InGaTeS5 (P1) was studied in DFT (r2SCAN), where its mean electronic relative permittivity equals 5.638 and its long-wavelength refractive index (mean over directions) equals 2.374. PaRb₂CsO₄ (No. 12) was studied in r²SCAN shifted to the HSE06 gap, where its onset of direct absorption at 1 per μm equals 4.60 eV, its theoretical onset above band gap equals 0.35 eV, its onset of direct absorption at 10 per μm equals 5.41 eV, its direct absorption at 589 nm equals 0.00 per μm and its efficiency of an ideal solar cell 0.5 μm thick by direct absorption equals 0.0 %. Within DFT (r2SCAN), KCuS₂O₈ (No. 2) is found to have an electron density of states mass of 15 m_e, an effective density of conduction states at 300 K of 1.5e+21 per cm³, a hole mass of 6.8 m_e, a hole density of states mass of 10 m_e, an effective density of valence states at 300 K of 8.3e+20 per cm³ and a distance to the next valence band of 0.07 eV. Within DD-RSH-CAM with spin-orbit coupling, Ca₂Li₃SbO₆ (No. 12) is found to have a theoretical band gap of 6.9 eV. ordered W₀.₂₅Mo₀.₇₅ (No. 8) was studied in DFT (r2SCAN), where its elastic constant (C46) equals 0.0 GPa. As measured, FeGeO3 (C2/c) has a volume of 11.36 Å³/atom (diffraction). iron metagermanate clinopyroxene (No. 15) was studied in r²SCAN+U, where its volume equals 11 Å³ per atom. CoNiLa₂O₆ (No. 14) was studied in hybrid DFT (HSE06), where its theoretical least direct gap equals 1.92 eV. BaSrF4 (P4/mmm) was studied in DFT (PBEsol), where its mean linear thermal expansion at 300 K in the full quasi-harmonic approximation by PBEsol equals 23.5 10⁻⁶/K and its share of the positive part of the expansion at 300 K that modes with a negative Grüneisen parameter cancel, by PBEsol equals 0.00 %.